Computed values

We ran r2SCAN on HfTiN2O (I4mm, no. 107) and found that its C33 is 276.1 GPa, its C44 is 23.93 GPa, its isotropic Poisson ratio (VRH) is 0.378, its polycrystalline longitudinal sound velocity is 6.393 km s⁻¹, its transverse sound velocity vt of the polycrystalline aggregate is 2.832 km s⁻¹ and its elastic Debye temperature θD is 380.4 K. When HfW2 (P63/mmc) is calculated with HSE06, the C33 is 378.0 GPa, the C44 is 87.71 GPa, the isotropic Poisson ratio (VRH) is 0.308, the polycrystalline longitudinal sound velocity is 4.748 km s⁻¹, the transverse sound velocity vt of the polycrystalline aggregate is 2.502 km s⁻¹ and the elastic Debye temperature θD is 316.6 K. We ran HSE06 on MgSc3Pt2 (P4/mmm, no. 123) and found that its C33 is 99.96 GPa, its C44 is 57.70 GPa, its isotropic Poisson ratio (VRH) is 0.263, its polycrystalline longitudinal sound velocity is 4.476 km s⁻¹, its transverse sound velocity vt of the polycrystalline aggregate is 2.538 km s⁻¹ and its elastic Debye temperature θD is 313.4 K. When wurtzite InN (P63mc) is calculated with PBE+D3, the C33 is 212 GPa, the C44 is 46.5 GPa and the C66 is 52.7 GPa. When InN (P63mc) is measured, the C33 is 265 GPa (film, grazing-incidence inelastic x-ray scattering), the C44 is 55 GPa (film, grazing-incidence inelastic x-ray scattering) and the C66 is 58 GPa (film, grazing-incidence inelastic x-ray scattering). We ran optB86b-vdW on rock-salt LiI and found that its C33 is 40.7 GPa, its C44 is 15.5 GPa and its C66 is 15.5 GPa. Experimentally, it has a C44 of 13.5 GPa (rock salt, single crystal). We ran HSE06+D3 on COS (R3m, no. 160) and found that its C33 is 21.75 GPa, its C44 is 1.49 GPa and its isotropic Poisson ratio (VRH) is 0.279. We ran r2SCAN+D3 on CeCoIn5 (P4/mmm, no. 123) and found that its C33 is 135 GPa, its C44 is 41.2 GPa and its C66 is 46.8 GPa. We ran PBEsol on Au5NiSb (P4/mmm, no. 123) and found that its C33 is 159.2 GPa, its C44 is 34.31 GPa, its isotropic Poisson ratio (VRH) is 0.403 and its polycrystalline longitudinal sound velocity is 3.323 km s⁻¹. We ran BEEF-vdW on BiAlCl6 (R-3, no. 148) and found that its C33 is 57.35 GPa, its C44 is 26.49 GPa, its isotropic Poisson ratio (VRH) is 0.221, its polycrystalline longitudinal sound velocity is 3.794 km s⁻¹, its transverse sound velocity vt of the polycrystalline aggregate is 2.270 km s⁻¹ and its elastic Debye temperature θD is 252.8 K. When Sn2BO3Br (P321, no. 150) is calculated with HSE06, the C33 is 38.38 GPa, the C44 is 14.13 GPa, the isotropic Poisson ratio (VRH) is 0.298, the polycrystalline longitudinal sound velocity is 3.551 km s⁻¹, the transverse sound velocity vt of the polycrystalline aggregate is 1.906 km s⁻¹ and the elastic Debye temperature θD is 234.6 K. We ran PBEsol on Cu4SiP (R-3m, no. 166) and found that its C33 is 209.7 GPa, its C44 is 42.52 GPa, its Drude ħω_p (rms average over x, y and z) is 7.715 eV, its basal-plane Drude plasma energy ħω_p is 7.856 eV, its bare c-axis plasma frequency ωp,c is 7.427 eV and its ρ0λ averaged over transport directions is 7.657 10⁻¹⁶ Ω m². When CdZrN2 (I41/amd, no. 141) is calculated with WC, the C33 is 216.7 GPa, the C44 is 93.71 GPa, the isotropic Poisson ratio (VRH) is 0.298, the polycrystalline longitudinal sound velocity is 6.387 km s⁻¹, the transverse sound velocity vt of the polycrystalline aggregate is 3.424 km s⁻¹ and the elastic Debye temperature θD is 486.9 K.